Calculated properties

## Rb2BaOsO6 (R-3, rhombohedral)
r²SCAN shifted to the HSE06 gap results
n(0): 2.19
ε_inf: 4.82
refractive index n (λ = 589 nm): 2.41
long-wavelength birefringence: 0.000
Δn at 589 nm: 0.000
lowest photon energy with direct absorption coefficient α_dir ≥ 1 μm⁻¹: 2.73 eV

## Na4CdU3N8 (R-3m), Na on Cd's site
r²SCAN with HSE06 band edges results
trap level Et − Ev (−/0): 0.04 eV
trap depth Ec − Et (−/0): 2.23 eV

## K2OsBr6 (Fm-3m), +1% uniaxial strain along [111]
MACE-MPA-0 (machine-learned potential) results
volume per atom: 33.9 A^3/atom
experimental value: unstrained K2OsBr6 (Fm-3m): volume = 30.35 Å³/atom (diffraction)

## RbScSnTe3 (P21/m)
r²SCAN+rVV10 results
per-atom electron population of the occupied Rb(4p) states: 6.0
rubidium 4p band centre (filled states only, valence band top at zero): -11.91 eV
per-atom electron population of the occupied Sc(3d) states: 1.6
scandium 3d band centre (filled states only, valence band top at zero): -2.33 eV
per-atom electron population of the occupied Sn(5s) states: 1.7
tin 5s band centre (filled states only, valence band top at zero): -6.78 eV

## YBO2Se (Cmc2_1, orthorhombic), beryllium incorporated on the boron sublattice, under the most favorable growth conditions for the defect
r²SCAN with HSE06 band edges results
formation energy with the Fermi level at midgap: 0.86 eV

## KTl3Br6 (P2_1/c, monoclinic)
r²SCAN+rVV10 results
avg. Bader vol. (K): 21.3 Å³
avg. Bader vol. (Tl): 27.7 Å³
avg. Bader vol. (Br): 38.6 Å³

## C20H18O8 (P-1, triclinic)
r²SCAN+rVV10 results
avg. Bader vol. (C): 9.0 Å³
avg. Bader vol. (H): 5.4 Å³
avg. Bader vol. (O): 15.4 Å³

## Fr2NaGdI6 (Fm-3m, cubic)
r²SCAN+rVV10 results
effective density of states at the valence band edge at 300 K: 2.9e+20 cm^-3
valence-band separation Ev1 − Ev2 within the VBM spin channel: 0.00 eV
magnitude of the VBM offset between spin channels: 0.01 eV

## tin gallium zinc silicon oxide glass (Sn0.34Ga0.28Zn0.26Si0.12O1.6)
r²SCAN+rVV10 results
remark: a learned potential made the glass; this method failed its lab check; its conductivities tend to be low
600 K thermal conductivity by the Allen-Feldman (AF) method: 0.853 W/(m K)

## K5Y2Si4O13F (P2_1/m, monoclinic), fluorine on the oxygen site, 2e site at (0.72, 0.25, 0.49), most favorable growth conditions for the defect
r²SCAN with HSE06 band edges results
formation energy with the Fermi level at midgap: 0.17 eV

## HfNiGe (F-43m, cubic), T/K = 600
r2SCAN results
phonon thermal conductivity: 9.4 W/(m K)
lattice thermal conductivity κl in the absence of isotopic disorder: 9.7 W/(m K)
lattice thermal conductivity of a polycrystal with 100 nm grains: 5.4 W/(m K)
phonon thermal diffusivity: 3.8 mm²/s
ρc_v: 2.48 MJ/(m³ K)
heat-capacity-weighted anharmonic linewidth-to-frequency ratio in percent: 1.3

## La3Pd7Ag2 (R-3m, rhombohedral)
r2SCAN results
unscreened Drude ħω_p: 2.86 eV
smallest principal Drude plasma energy ħω_p: 2.40 eV
lowest plasmon frequency: 9.00 eV
localised surface plasmon Q factor (−ε1/ε2) for 633 nm light: 0.07
αs (opaque sample): 42 %
T_vis of a 10 nm film: 24 %

## KHgSb (P6_3/mmc, hexagonal)
r²SCAN+rVV10 results
lightness (L*): 71
color coordinate a*: -6
CIELAB yellow-blue coordinate b*: -4
C*: 7

## Hf-La-O glass (cation ratio Hf:La = 95:5)
r²SCAN+rVV10 results
remark: a learned potential made the glass
specific mass: 9.21 g/cc

## ZrMnAl(103) (Imma, orthorhombic)
r2SCAN results
specific surface energy: 1.90 J m⁻²

## CoFeAlO4 (P4_122, tetragonal), T/K = 300
r²SCAN+U results
frequency at 50% cumulative lattice thermal conductivity: 75 1/cm
frequency at 90% cumulative lattice thermal conductivity: 130 1/cm

## TaVIr2 (I4/mmm, tetragonal)
r2SCAN results
volumetric mass density: 17.22 g/cc
mean distance to the closest neighbouring atom: 2.736 Å

## Nb2Fe (I4/mmm, tetragonal)
v2-sregTM results
calculated band gap Eg: 0.00 eV

## YPd2Sb (Fm-3m, cubic)
r2SCAN results
Fermi speed: 5.70 10⁵ m/s

## Mg3NBi (Pm-3m)
PET-OMAD-S (machine-learned potential) results
volume per atom: 17.0 A^3/atom

## HfNb4O8 (Cmce)
r²SCANh results
volume per atom: 12.2 A^3/atom

## chalcopyrite CuAlSe2 (I-42d), +2.25% uniaxial strain along [110], other dimensions held
HSE06 results
remark: without LO-TO splitting
highest optical phonon frequency at Γ: 360 1/cm

## SrMg2Au2Ga2 (R-3m, rhombohedral)
r2SCAN results
real part ε1 of the complex permittivity for 633 nm light: -4.7
imaginary permittivity ε″ at 633 nm: 8.2

## SmRe2 (P6_3/mmc, hexagonal)
r2SCAN results
ε″ (interband, 0.5 eV): 93
ε″ (interband, 0.75 eV): 87
ε″ (interband, 1 eV): 58
ε″ (interband, 1.25 eV): 52
ε″ (interband, 1.5 eV): 39
ε″ (interband, 2 eV): 27

## apatite calcium fluoride phosphate
r²SCAN, without spin-orbit coupling, over all directions results
electron effective mass: 0.55 m_0

## Cs2PdBr2F2 (Pmm2)
r²SCAN+rVV10 results
valence-band separation Ev1 − Ev2: 0.00 eV

## AgAuSn2 (P2_1/m, monoclinic)
r2SCAN results
ε″ (interband, 0.5 eV): 121
ε″ (interband, 0.75 eV): 85
ε″ (interband, 1 eV): 58
ε″ (interband, 1.25 eV): 42
ε″ (interband, 1.5 eV): 34
ε″ (interband, 2 eV): 24

## Cd2ZnBr6 (P-31m, trigonal)
r2SCAN results
shear elastic modulus: 7 GPa
Young's modulus E: 18 GPa

## potassium nitrate phase IV
r2SCAN results
gravimetric heat capacity at constant volume (298 K): 0.828 J/(g K)

## In7Te10 (R32, rhombohedral), T/K = 600
r²SCAN+rVV10 results
frequency at 50% cumulative lattice thermal conductivity: 12 1/cm
frequency at 90% cumulative lattice thermal conductivity: 37 1/cm

## Cu2MgSiS4 (I-42m)
r2SCAN results
remark: signs depend on the cell's orientation
ionic Pockels coefficient r41: 0.59 pm/V
ionic Pockels coefficient r63: 0.07 pm/V

## La4Al3Sn (Pmm2, orthorhombic)
r2SCAN results
shear elastic modulus: 27.9 GPa
Young's modulus E: 70.6 GPa
transverse contraction ratio: 0.27
volumetric mass density: 5.12 g/cc
inverse volume compressibility: 50.2 GPa
universal elastic anisotropy (AU): 0.95